First-principles data

crystal  space group  system  method  remark  heat of formation [eV per atom]  lab value
Ca₄Hf₃O₁₀  I4/mmm  -  HSE  -  -3.36  -
YBi  P6₃/mmc  -  r2SCAN+rVV10  -  -1.08  YBi (NaCl type, Fm-3m): formation enthalpy = -44 kcal/mol, or -0.954 eV/atom
Pd₀.₂₅Ge₀.₇₅S  Pnma  random mixed crystal  r2SCAN+rVV10  The cell didn't keep the structure that is given, since its atoms moved up to 1.0 Å from their sites, so its values are those of a distorted form  -0.22  -
AmTaN3  Pnma  -  r²SCAN  -  -1.17  -
Cs3Bi2NpS6  C2/m  -  r2SCAN+rVV10  -  -1.27  -
LaRhGe₂  Cmcm  -  r²SCAN  -  -0.93  -
CdMg₂Te₃  Cc  -  r²SCAN  -  -0.89  -
Tm₃Sb  P4₂/n  -  r2SCAN+rVV10  -  -0.69  -
ErSeF  Pnma  -  r²SCAN  -  -3.22  -
InSe  I4₁/a  -  r2SCAN+rVV10  -  -0.43  InSe (R3m): formation enthalpy = -118 kJ/mol (at 298 K)
CsLiSO₄  Pnma  -  MS2  -  -1.95  -
Al₂Se₃  Cmc2₁  -  PET-OMat-S+D3(BJ) (machine-learned potential)  -  -0.82  Al2Se3 (phase not stated): formation enthalpy = -135 kcal/mol (298 K)
MgSO₄  I-4  -  GGA-PBEsol  -  -2.00  MgSO4 (orthorhombic): formation enthalpy = -2.2195 eV/atom (298 K)
Ca₄Ga₂Al  R-3m  -  GGA-PBEsol  -  -0.30  -
Mg₅Ag₄Zn₂  P-1  -  r²SCAN  -  -0.13  -
TiRhIrZn  F-43m  -  r²SCAN  -  -0.83  -
BaRhGe₂  Cmcm  -  r²SCAN  -  -0.64  -
post-perovskite MgGeO₃  Cmcm  -  SevenNet-0 (machine-learned potential)  -  -2.03  MgGeO3 (phase not stated): formation enthalpy = -1208.3 kJ/mol, or -2.5046 eV/atom (298 K)
B2 HfRh  -  -  r2SCANh  -  -0.95  formation enthalpy = -191.6 kJ/mol (experimental value quoted from Topor and Kleppa)
YNb₃O₆  R32  -  r²SCAN  -  -2.99  -
Cs₂ZrCl₄F₂  C2/m  -  rev-vdW-DF2  -  -2.64  -
GaSn3As5  P222  -  r2SCAN+rVV10  -  -0.14  -
MgV₆O₁₅  P1  -  r2SCAN+U  -  -2.40  -
breathing pyrochlore LiGaCr₄S₈  -  -  r²SCAN  -  -1.11  -
Cr₅B₃  I4/mcm  -  GGA-PBE  -  -0.42  formation enthalpy = -248.9 kJ/mol (tetragonal, 298 K)
Mg4IrPtAl2  P-6m2  -  r²SCAN  -  -0.66  -
chalcopyrite CuBSe2  I-42d  -  r2SCAN+rVV10  -  -0.19  -
AuIn₂Ga  R3m  -  r²SCAN  -  -0.10  -
Sc₂AgAl₂  P4/mbm  -  r²SCAN  -  -0.39  -
Ra₈Hg₄Sn₃Bi  Pm-3m  -  GGA-PBEsol  -  -0.58  -
BiZr₃₁O₆₄  Cm  -  r²SCAN  -  -3.63  -
Rb₂BaMo₂O₈  R-3m  -  r²SCAN  -  -2.51  -